First-principles data

With DFT-r2SCAN, we obtain for tin substituting for gallium (Sn_Ga) (site 4 of 4) in In2Ga4P5Sb [Cm] (1 in 12) a lattice constant a of 13.37 Å, a lattice constant b of 4.084 Å, a lattice constant c of 11.51 Å, a mean distance from the doped site to its 4 nearest neighbours of 2.579 Å and a change in volume per atom of 1.953 %.
With DFT (LDA), we obtain for LaTe3 [Cmcm] a lattice constant a of 4.332 Å, a lattice constant b of 25.921 Å and a lattice constant c of 4.342 Å. Experimentally, it has a = 4.405, c = 4.42 Å (on the paper's own axes).
With DFT-r2SCAN, we obtain for Mg2GeO4 [Cmc21] a lattice constant a of 2.858 Å, a lattice constant b of 9.587 Å, a lattice constant c of 9.577 Å, a density of 4.689 g/cm³, a mean distance to the nearest neighbour of 1.925 Å and a mean distance from Mg to its 4 nearest neighbours of 2.069 Å. Experimentally, Mg2GeO4 (olivine, Pnma) has a density of 4.018 g/cm³ (298 K).
Calculations on stannite Cu2ZnSiTe4 with DFT-r2SCAN yield a lattice constant a of 5.978 Å, a lattice constant c of 11.90 Å, a density of 5.707 g/cm³ and a mean distance to the nearest neighbour of 2.570 Å. Experimentally, Cu2ZnSiTe4 (I-42m) has a = 5.972 Å (tetragonal) and a density of 5.77 g/cm³ (stannite, 300 K, X-ray).